Laboratory data

Experiment gives C14H7ClN2 (P-1, 48 atoms per cell, 274 K, diffraction) a volume of the unit cell of 537 Å³.